Simulation summary

Calculations on KNa2CuO2 in I4mm (at 12 GPa) with r2SCAN yield a V/N of 13.6 A^3/atom. With PET-OMat-S (machine-learned potential), we obtain for tetragonal YC2 in I4/mmm (-1% uniaxial strain along [001]) a V/N of 13.9 A^3/atom. As measured, unstrained YC2 (I4/mmm) has a volume of 13.95 Å³/atom (diffraction). Calculations on hexagonal Cu<sub>2</sub>Sr<sub>2</sub>I in P-6m2, no. 187 with r2SCAN yield a V/N of 29.2 A^3/atom. With PBE, we obtain for trigonal In<sub>3</sub>Ni<sub>2</sub> in P-3m1, no. 164 a V/N of 18.3 A^3/atom. When In3Ni2 (P-3m1) is measured, the volume is 17.65 Å³/atom (diffraction). Calculations on tetragonal BiPbLiF<sub>8</sub> in I-4, no. 82 with r2SCAN yield a V/N of 13.4 A^3/atom. Calculations on tetragonal Ti<sub>2</sub>HfB<sub>4</sub> in P-4m2, no. 115 with r2SCAN yield a V/N of 10.3 A^3/atom. Calculations on hexagonal RhPaP in P6<sub>3</sub>/mmc, no. 194 with r2SCAN yield a V/N of 18.3 A^3/atom. With r2SCAN, we obtain for TaV in Pm-3m a V/N of 15.7 A^3/atom. Calculations on Sr2HgWO6 in C2/m with r2SCAN yield a V/N of 14.2 A^3/atom. Calculations on monoclinic Bi<sub>2</sub>AuNa<sub>5</sub> in C2/m, no. 12 with r2SCAN yield a V/N of 30.4 A^3/atom. Calculations on tetragonal Os<sub>4</sub>LaCsP<sub>4</sub> in P4/mmm, no. 123 with PBE yield a V/N of 20.9 A^3/atom. Calculations on trigonal Cu<sub>3</sub>Sc<sub>2</sub>KP<sub>4</sub> in P3m1, no. 156 with r2SCAN+rVV10 yield a V/N of 18.1 A^3/atom.